compound  symmetry  system  functional  remark  result  observed
CoNaO6Ti2  Cm  spin-restricted  r²SCAN+U  -  E$_{form}$ -2.54 eV/atom  -
CaAu$_{2}$GaAl  No. 129  -  r2SCAN  -  incompressibility 89 GPa  -
L10 PtZn  -  -  LDA  without LO-TO splitting  highest phonon wavenumber at q = 0 (without LO–TO splitting) 211 1/cm  -
Ba$_{2}$ZrN$_{2}$Cl$_{2}$  No. 139  -  r²SCAN+rVV10  without LO-TO splitting  highest phonon wavenumber at q = 0 (without LO–TO splitting) 426 1/cm  -
NaTi$_{2}$O$_{4}$  No. 59  -  r²SCAN+U  the magnetic order is undecided  maximum local magnetic moment 0.63 μB; magnetisation μ$_{0M}$ 0.00 T; min(E$_{non}$-FM) − E$_{FM}$ 0.0 meV per magnetic atom  -
BaCo$_{4}$SnO$_{7}$  No. 82  -  r²SCAN+U  -  maximum local magnetic moment 2.39 μB; magnetisation μ$_{0M}$ 0.00 T; min(E$_{non}$-FM) − E$_{FM}$ -79 meV per magnetic atom  -
rock-salt CdS  Fm-3m  -  r2SCAN  -  cell volume per atom 20.3 Å^3/atom  CdS (F-43m): volume = 24.81 Å³/atom (diffraction)
Ce2O2S  P-3m1  -  r2SCAN  -  theoretical density 6.01 g/cm³; energy relative to competing phases -102 meV per atom; cohesion energy 6.70 eV/atom  density = 5990 kg/m³